Calculated properties

Task: estimate the r²SCAN result for Sc3AuN (space group Imma).
Answer: mean interband ε″ (800–2500 nm) 15

Q: What does r2SCAN+rVV10 give for I4/mcm CuAl2(110) on P-4m2 InGaAs2(100) [zincblende (110)]?
A: The smallest cross-interface atomic separation is 2.42 Å and the interface dipole Δ is -0.293 eV.

Q: What does r2SCAN+rVV10 give for NpHI2 (space group Cm)?
A: The magnetic moment per atom is 0.00 μB per atom.

Q: What does r²SCAN give for Li2CuO2 (space group C2/m)?
A: The out-of-plane hole effective mass (⊥ ab) is 2.7 m_0, the hole effective mass along b is 7.3 m_0 and the hole effective mass along [100] is 22 m_0.

Task: estimate the r2SCAN+rVV10 result for BaAuTe2 (space group I-42d).
Answer: average volume per atom 32.6 Å3/atom

Q: What does r²SCAN give for D019 Fe3Ga (space group P63/mmc)?
A: The average volume per atom is 12.1 Å3/atom.
Experimentally, Fe3Ga (Pm-3m) has a volume of 12.67 Å³/atom (diffraction).

Task: estimate the rVV10 result for LaBr3 (space group R-3).
Answer: theoretical energy band gap 3.55 eV
In experiments on LaBr3 (P63/m), the band gap is 5.9 eV.

Q: What does LDA give for CsH2N (space group Cm) (+2% biaxial strain in the (100) plane)?
A: The average volume per atom is 17.0 Å3/atom.

Task: estimate the r²SCAN result for CaRuIrB2 (space group I-4m2).
Answer: average Bader volume of Ca 13.8 Å^3, average Bader volume of Ru 19.0 Å^3, average Bader volume of Ir 21.7 Å^3 and average Bader volume of B 11.3 Å^3

Q: What does r2SCAN+rVV10 give for In(TeO3)F (space group P21/c)?
A: The average partial charge on indium by Bader partitioning is 2.05 e, the average partial charge on tellurium by Bader partitioning is 2.48 e, the average partial charge on oxygen by Bader partitioning is -1.25 e and the average partial charge on fluorine by Bader partitioning is -0.78 e.

Task: estimate the HSE06 result for Sr7W5O22 (space group P-1).
Answer: formation energy from the elements -2.67 eV per atom

Q: What does r²SCAN give for CaAu2Al3 (space group C2/m)?
A: The density of states at the Fermi energy is 0.35 per eV per atom.

Task: estimate the HSE06 with spin–orbit coupling result for ZnO/Mg0.375Zn0.625O on Al0.5Ga0.5N(0001) (remark: this method failed a lab check: barrier for holes).
Answer: VBM of the first layer relative to the second layer 0.363 eV

Q: What does r2SCAN+rVV10 give for LiCd2AlTe4 (space group I-4)?
A: The shear modulus is 14.3 GPa, the Young's modulus E is 37.9 GPa, the Poisson ratio (ν) is 0.33, the volumetric mass density is 5.02 g/cm3, the K is 37.1 GPa and the universal anisotropic index is 0.77.

Q: What does r²SCAN give for Hf3Al (space group Pm-3m)?
A: The hafnium electric field gradient (V_zz) is -7.38 ×10²¹ V/m², the η of the EFG at Hf is 0.00, the size of the Hf NMR quadrupolar coupling C_Q is 601 MHz, the max. NQR freq. (Hf) is 129 MHz and the aluminum electric field gradient (V_zz) is 0.00 ×10²¹ V/m².

Task: estimate the r2SCAN+U result for Sr2NiO3Cl (space group P4/nmm).
Answer: local magnetic moment on Ni 1.20 Bohr magnetons

Task: estimate the r²SCAN result for Ba2CaCu2ZnO6 (space group P4/mmm) (calculated at 300 K).
Answer: lattice thermal conductivity (κ_l) along [100] 4.3 W/mK, lattice thermal conductivity along [010] 4.3 W/mK and lattice part of the thermal conductivity along c 1.9 W/mK

Task: estimate the r²SCAN result for Y2MnPt4Ga3 (space group P-4m2).
Answer: largest local spin moment inside an integration sphere 3.91 Bohr magnetons

Q: What does r²SCAN give for Sc2MnSi3 (space group P6_3/mmc)?
A: The scandium electric field gradient (V_zz) is -0.10 ×10²¹ V/m², the η of the EFG at Sc is 0.00, the size of the Sc NMR quadrupolar coupling C_Q is 0.541 MHz, the max. NQR freq. (Sc) is 0.116 MHz, the manganese electric field gradient (V_zz) is -1.45 ×10²¹ V/m² and the η of the EFG at Mn is 0.00.

Q: What does r²SCAN give for Ta4IrAu3Al4 (space group Amm2) (P = 10 GPa)?
A: The a-axis lattice constant is 8.013 Å, the b-axis lattice constant is 5.219 Å, the c is 8.886 Å, the volumetric mass density is 14.43 g/cm3, the mean nearest-neighbour distance is 2.612 Å and the mean first-shell distance at the Au site is 2.720 Å.

Q: What does r2SCAN+rVV10 give for Na2LiInI6 (space group R3)?
A: The average partial charge on sodium by Bader partitioning is 0.86 e, the average partial charge on lithium by Bader partitioning is 0.91 e, the average partial charge on indium by Bader partitioning is 1.24 e and the average partial charge on iodine by Bader partitioning is -0.64 e.

Q: What does r²SCAN give for Mg2Ni (space group I4/mmm)?
A: The Re(ε) at 633 nm is -3.6 and the Im(ε) at 633 nm is 18.

Task: estimate the HSE06 result for the (F_{O} + H_{i}) complex in HfO2 (space group Pca2_1).
Answer: binding energy of the complex for F_{O}^{•} + H_{i}^{•} -> (F_{O}–H_{i})^{••} (energy released on pairing) -0.10 eV, binding energy of the complex for F_{O}^{•} + H_{i}′ -> (F_{O}–H_{i})^{×} (energy released on pairing) 0.38 eV and binding energy of the complex for F_{O}′ + H_{i}′ -> (F_{O}–H_{i})′′ (energy released on pairing) 0.73 eV

Q: What does r²SCAN give for the (111) surface of Zr2Ni6Cu (space group C2/m) (no spin)?
A: The work function φ is 4.42 eV.

Task: estimate the r2SCAN+rVV10+SOC result for the (110) facet of Y4CN (space group Imma) (thickness t = 7.5 Å) (remark: doubtful: it includes the strain energy of another functional's geometry).
Answer: specific surface energy 1.11 J/m2

Q: What does r2SCAN+rVV10 give for SrTcBr6 (space group C2/m)?
A: The E above hull is 62 meV per atom, the cohesive energy per atom is 3.39 eV per atom and the volumetric mass density is 4.38 g/cm3.

Q: What does r²SCAN give for Ti2RhPdGa2 (space group P-6m2)?
A: The titanium 3d density of states at the Fermi energy per eV per titanium atom is 0.88, the rhodium 4d density of states at the Fermi energy per eV per rhodium atom is 0.37, the palladium 4d density of states at the Fermi energy per eV per palladium atom is 0.16, the gallium 4s density of states at the Fermi energy per eV per gallium atom is 0.034 and the gallium 4p density of states at the Fermi energy per eV per gallium atom is 0.22.

Task: estimate the r²SCAN result for BiInSeS2 (space group P2_1/m).
Answer: average volume per atom 27.0 Å3/atom

Task: estimate the r2SCAN+rVV10 result for Zn2In2Se5 (space group R3m).
Answer: formation energy from the elements -0.69 eV per atom

Q: What does r2SCAN with spin–orbit coupling give for Tm2CdGe2 (space group P4/mbm) (remark: The undoped crystal's own electrons and holes change the coefficient by 10 μV/K or more up to 10²¹ per cm³ at 300 K, up to 10²¹ at 600 K and up to 10²¹ at 900 K, and the second set's often at heavier doping and lower temperature too. Those values, of which some even have their sign reversed, hang on the overlap, and on giving electrons and holes the same relaxation time. r2SCAN can close a real gap. In the DFT code and without spin-orbit coupling, HSE06 gives these bands no gap)?
A: The intrinsic σ/τ along the a axis at 300 K is 170 ×10¹⁸ per Ω m s, the intrinsic σ/τ along the a axis at 600 K is 170 ×10¹⁸ per Ω m s, the intrinsic σ/τ along the a axis at 900 K is 170 ×10¹⁸ per Ω m s, the conductivity-to-relaxation-time ratio (undoped, c direction, 300 K) is 250 ×10¹⁸ per Ω m s, the conductivity-to-relaxation-time ratio (undoped, c direction, 600 K) is 250 ×10¹⁸ per Ω m s and the conductivity-to-relaxation-time ratio (undoped, c direction, 900 K) is 240 ×10¹⁸ per Ω m s.

Q: What does r²SCAN give for Ba3Cu2Ga2 (space group C2/m)?
A: The copper electric field gradient (V_zz) is 5.08 ×10²¹ V/m², the η of the EFG at Cu is 0.15, the size of the Cu NMR quadrupolar coupling C_Q is 27.0 MHz, the max. NQR freq. (Cu) is 13.6 MHz, the gallium electric field gradient (V_zz) is -4.47 ×10²¹ V/m² and the η of the EFG at Ga is 0.28.

Task: estimate the r²SCAN result for Nb3RhIr2 (space group P4/mmm).
Answer: average volume per atom 15.8 Å3/atom